{"compound": "Cs4InCuAs2", "space_group": "C2/m", "method": "PET-OMAD-S (machine-learned potential)", "volume per atom [A^3/atom]": 34.7}
{"compound": "tetragonal Ca-Au-Ga-Al compound CaAuGaAl2", "space_group": "I4mm, No. 107", "method": "vdW-DF", "volume per atom [A^3/atom]": 21.1}
{"compound": "cubic Ag4Cu4Bi3Sb (silver copper bismuth antimonide)", "space_group": "P-43m, No. 215", "method": "PBEsol", "volume per atom [A^3/atom]": 20.0}
{"compound": "orthorhombic As1 Sb2 Se1 Sn4", "space_group": "Fmm2, No. 42", "method": "r2SCAN+rVV10", "volume per atom [A^3/atom]": 27.2}
{"compound": "triclinic As1 Se2 Te1", "space_group": "P1, No. 1", "method": "r2SCAN+rVV10", "volume per atom [A^3/atom]": 31.9}
{"compound": "monoclinic Ni2V2O7 (nickel vanadium oxide)", "space_group": "C2/m, No. 12", "measured": "Ni2V2O7 (P21/c): volume = 11.33 Å³/atom (diffraction)", "method": "r2SCAN+U", "volume per atom [A^3/atom]": 11.8}
{"compound": "cubic Xe", "space_group": "Im-3m, No. 229", "method": "r2SCAN+D3(BJ)", "volume per atom [A^3/atom]": 62.9}
{"compound": "tetragonal Ti-Mo-Pt compound Ti2MoPt", "space_group": "P4/mmm, No. 123", "method": "r2SCAN", "volume per atom [A^3/atom]": 15.4}
{"compound": "monoclinic In2AlSb3 (indium aluminum antimonide)", "space_group": "Cm, No. 8", "method": "PET-OMAD-S (machine-learned potential)", "volume per atom [A^3/atom]": 25.4}
{"compound": "tetragonal Ti-Ta-Mg compound TiTaMg2", "space_group": "P4/mmm, No. 123", "method": "HISS", "volume per atom [A^3/atom]": 19.5}
{"compound": "TlAlCr2O8", "space_group": "C2/m", "method": "r2SCAN", "volume per atom [A^3/atom]": 14.9}
{"compound": "rhombohedral Pr3ScO6 (praseodymium scandium oxide)", "space_group": "R-3, No. 148", "method": "HSE06", "volume per atom [A^3/atom]": 16.0}